Calculated properties

| formula | symmetry | case | theory | result | experimental value |
|---|---|---|---|---|---|
| CoO | #194 | - | r2SCAN+U | magnetisation 0.00 T | - |
| WSeTe | #164 | nanosheet, 3 ML | rVV10 | cleavage energy 0.48 J/m2 | - |
| BeSO₄·4H₂O | #120 | - | r2SCAN+rVV10 | formation energy -1.40 eV/atom | formation enthalpy -2411.2 kJ/mol for BeSO4(H2O)4 (298 K) |
| SnCsICl₂ | #127 | - | G0W0 with spin-orbit coupling | calculated band gap 1.48 eV | - |
| ScHoO₂Cl₂ | #11 | - | r2SCAN+rVV10 | density 5.31 g/cm³ | - |
| TcSeS | #216 | - | r²SCAN | electronic permittivity 17.23; lowest optical vibration at Γ 114 cm⁻¹; highest vibration at Γ, with the longitudinal shift 473 cm⁻¹; polar coupling factor 1/ε∞ − 1/ε0 0.0014 | - |
| Ca₂Si | #194 | - | r²SCAN | formation energy -0.49 eV/atom | Ca2Si (Pnma): formation enthalpy -168 kJ/mol (powder, 298 K, Knudsen effusion mass spectrometry and microbalance) |
| fluorite-type SrCl₂ | - | +3% biaxial (001) strain at constant perpendicular cell length | PET-OMat-S (machine-learned potential) | lowest optical phonon at the zone centre (negative if imaginary) 104.2 cm⁻¹ | - |
| KNaHgTe2 | P3m1 | - | r²SCAN | density 4.99 g/cm³; energy above competing phases 16 meV/atom; cohesive energy 2.21 eV/atom | - |
| WSe4 | Cm | - | r2SCAN+D4 | calculated band gap 0.99 eV | - |
| CdIn3 | R-3m | - | r²SCAN | volume 25.8 Å³/atom | - |
| PdSeS | #19 | - | r²SCAN | formation energy -0.33 eV/atom | - |
| DyRbO₂ | #166 | - | r²SCAN | density 6.81 g/cm³; energy above competing phases -115 meV/atom | - |
| IrCaP | #198 | - | r²SCAN | net magnetic moment 0.00 μB/atom | - |
| A15 SnV₃ | - | - | LDA (VWN) | density of states within about 0.2 eV of the Fermi level 1.486 states/eV per atom | - |
| La2ReO5(CN) | Pm | - | r2SCAN+rVV10 | calculated least direct gap 0.55 eV | - |
| AcLaCl₆ | #147 | - | r2SCAN+rVV10 | net magnetic moment 0.00 μB/atom | - |
| double perovskite FeAgCs₂Br₆ | - | - | r2SCAN+rVV10 | formation energy -1.25 eV/atom | - |
| Ba2ScHO3 | P4/nmm | - | r2SCAN+rVV10 | change of the mean refractive index with pressure 6.37 10⁻³ per GPa; largest stress-optic coefficient 3.61 per TPa; largest acousto-optic figure of merit for longitudinal sound 4.70 10⁻¹⁵ s³/kg; largest Brillouin figure n⁷p²/ρv 94.8 10⁻⁹ m² s/kg | - |
| AlMg₂F₇ | #8 | - | HSE06 | volume 11.7 Å³/atom | - |
| Ti₄CH₃ | #166 | - | r2SCAN+rVV10 | net magnetic moment 0.00 μB/atom | - |
| Mo6C5 | C2/m | (110) surface, 8.8 Å film | r2SCAN+SOC | work function 4.02 eV | - |
| Sn3O4 | P21/c | - | DD-r2SCANH with spin-orbit coupling | calculated band gap 3.00 eV | Sn3O4 (P21/c): band gap 2.61 eV (nanostructure, diffuse reflectance) |
| Ag₂YB₂C | #139 | fixed YNi₂B₂C cell | r²SCAN | calculated band gap 0.00 eV | - |